Reported measurements

As measured, NaC4O6N3H6 (P21/c, 80 atoms per cell, 293 K, diffraction) is found to have a unit cell volume of 840 Å³.
As measured, UO2 (CaF2 type, Fm-3m, 12 atoms per cell) is found to have a unit cell volume of 163 Å³.